{"formula": "Mg4MnTe5", "sg": "No. 82", "case": "temp. 300 K", "xc": "r2SCAN+rVV10", "median free path (heat carriers) [nm]": 210, "median speed (heat carriers) [km/s]": 2.0, "median lifetime (heat carriers) [ps]": 110}
{"formula": "iridium(001)–YLF(112) interface", "xc": "r2SCAN+rVV10 with HSE06 band edges", "electron barrier [eV]": 4.86}
{"formula": "SrPd4Sn2", "sg": "No. 136", "xc": "r²SCAN", "volume [Å³/atom]": 20.1}
{"formula": "Cm ScAl3N4(010) [wurtzite (11-20)] on R3m ZrCl2(0001)", "xc": "r2SCAN+rVV10 with HSE06 band edges", "valence offset (film less substrate) [eV]": -1.57, "conduction offset (film less substrate) [eV]": 2.10}
{"formula": "CaAuAgGe2", "sg": "No. 119", "xc": "HSE", "remark": "without LO-TO splitting", "top optical phonon [cm-1]": 247}
{"formula": "TiV3Co2AlB12", "sg": "Imm2", "case": "compare: mixture", "xc": "LDA", "volume in LDA [Å³ per atom]": 7.64, "formation energy in LDA [eV per atom]": -0.672}
{"formula": "Ca3Zn3BiAs2H3", "sg": "R3", "case": "on the lattice of Ca3Zn3BiSb2H3", "xc": "GGA-PBEsol", "remark": "doubtful", "static permittivity": 29.6}
{"formula": "BaMg4Cu", "sg": "No. 51", "xc": "r²SCAN", "plasma frequency [eV]": 3.84, "rms Fermi velocity [×10⁵ m/s]": 4.74, "resistivity times mean free path [×10⁻¹⁶ Ω m²]": 18.3, "lowest plasma frequency [eV]": 2.37, "highest plasma frequency [eV]": 4.80, "resistivity times mean free path along best axis [×10⁻¹⁶ Ω m²]": 12.5}
{"formula": "TaMnGe (11-21)", "sg": "No. 189", "xc": "r²SCAN", "surface energy [J/m2]": 1.87}
{"formula": "Hf2Ti3VN6", "sg": "No. 164", "xc": "r²SCAN", "energy of formation [eV/atom]": -1.76}
{"formula": "BaCa2AgF8", "sg": "No. 2", "xc": "r²SCAN", "rms displacement along one axis at 0 K (Ag) [Å]": 0.042, "rms displacement along one axis at 0 K (Ba) [Å]": 0.037, "rms displacement along one axis at 0 K (Ca) [Å]": 0.050, "rms displacement along one axis at 0 K (F) [Å]": 0.067}
{"formula": "Cu2CdGeTe2Se2 (010)", "sg": "No. 42", "case": "top layer CdGeSe2, then Te", "xc": "r2SCAN+rVV10", "work function [eV]": 5.20}
{"formula": "Al2TeSeS3", "sg": "Cm", "xc": "r2SCAN+D3(BJ)", "mean distance from Te to its 3 nearest neighbours [Å]": 2.638, "mean distance from Se to its 3 nearest neighbours [Å]": 2.517}
{"formula": "Ta3Co", "sg": "Pm-3n", "xc": "r²SCAN", "mean Bader basin volume (Ta) [Å³]": 16.2, "mean Bader basin volume (Co) [Å³]": 16.0}
{"formula": "CsPrCdS3", "sg": "No. 63", "xc": "r²SCAN", "density [g/cm³]": 4.32}
{"formula": "C15 ZrV2", "xc": "GGA-PBEsol", "bulk modulus [GPa]": 151, "expt.": "bulk modulus 135.1 GPa (resonant ultrasound spectroscopy)"}
{"formula": "InAlSb2", "sg": "No. 122", "case": "Si atom occupying an Al lattice site (Si_{Al}), at the allowed chemical potentials that minimize its formation energy", "xc": "r2SCAN+rVV10 with HSE06 band edges", "remark": "further charges may be stable", "formation energy with Fermi level in mid gap [eV]": 0.81}
{"formula": "Co2NiGe", "sg": "No. 123", "xc": "MACE-MPA-0 (machine-learned potential)", "remark": "doubtful: it relaxed to a cell whose proportions differ from the given one's by over 8%", "shear modulus (Hill average) [GPa]": 75.37, "Young's modulus (Hill average) [GPa]": 200.3, "elastic constant C11 [GPa]": 271.8, "elastic constant C12 [GPa]": 154.4, "elastic constant C13 [GPa]": 170.9, "elastic constant C33 [GPa]": 224.8}
{"formula": "Mn(SeO4)2", "sg": "No. 12", "xc": "r2SCAN+rVV10", "remark": "without LO-TO splitting", "top optical phonon [cm-1]": 1018}
{"formula": "PtS2", "sg": "No. 166", "case": "vacancy on the S sublattice (V_{S})", "xc": "HSE", "transition level above valence band (+1/0) [eV]": 0.35, "transition level below conduction band (+1/0) [eV]": 1.41, "transition level above valence band (0/-1) [eV]": 1.26, "transition level below conduction band (0/-1) [eV]": 0.50, "transition level above valence band (-1/-2) [eV]": 1.70, "transition level below conduction band (-1/-2) [eV]": 0.06}
{"formula": "ε-W2C", "case": "dilute O atom occupying a C lattice site (O_{C})", "xc": "r²SCAN", "heat of solution at saturation [eV]": 2.49, "change of volume [Å³ per solute atom]": 1.5}
{"formula": "La3Au4Zn4", "sg": "No. 71", "xc": "r²SCAN", "remark": "metallic, and in good metals electrons carry most of the heat", "bulk over shear modulus": 4.65, "longitudinal sound speed [km/s]": 3.26, "transverse sound speed [km/s]": 1.33, "mean sound speed [km/s]": 1.51, "Debye temperature [K]": 160, "minimum lattice thermal conductivity [W/(m K)]": 0.42}
{"formula": "fergusonite LaNbO4", "sg": "No. 15", "xc": "HSEsol, of the electrons alone, at long wavelengths", "refractive index": 2.069, "birefringence": 0.100, "expt.": "refractive index 2.094 (fergusonite, single crystal, middle principal value)"}
{"formula": "Nb3V2Te4", "sg": "No. 12", "case": "double counting: fixed, bands: r2scan, kelvin: 600", "xc": "r2SCAN+DMFT at 600 K with a fixed double counting, paramagnetic", "paramagnet's gap by DMFT [eV]": 0.0}
{"formula": "W3NP", "sg": "No. 140", "xc": "r²SCAN", "energy of formation [eV/atom]": 0.02}
{"formula": "C20H24CdCl2N4O10", "sg": "P-1", "xc": "r2SCAN+rVV10", "electron mass (at 11° from a) [m_e]": 0.64, "electron mass (at 24° from [1−1−1]) [m_e]": 4.5, "electron mass (at 22° from the normal to the ab plane) [m_e]": 5.2}
{"formula": "MoFe14Al", "sg": "No. 65", "xc": "r²SCAN", "quadrupole coupling size (Al) [MHz]": 2.23, "highest NQR line (Al) [MHz]": 0.622}
{"formula": "CdSnSb2", "sg": "P21/c", "case": "(111) surface", "xc": "r2SCAN+rVV10", "remark": "perhaps lowered by a distortion", "surface energy [J/m2]": 0.36}
{"formula": "c-BN", "case": "C-C pair (C_{B}–C_{B})", "xc": "r²SCAN", "metastable transition level above valence band (-1/-2) [eV]": 4.63, "metastable transition level above valence band (-2/-3) [eV]": 5.02}
{"formula": "MgSnAsP", "sg": "No. 9", "xc": "r2SCANh", "static permittivity": 10.8}
{"formula": "La8Co3Rh", "sg": "Cm", "xc": "r²SCAN", "volume [Å³/atom]": 33.2}
{"formula": "Sr3TiIrO7", "sg": "I4mm", "xc": "r²SCAN", "site moments (Ir) [μB]": 0.46}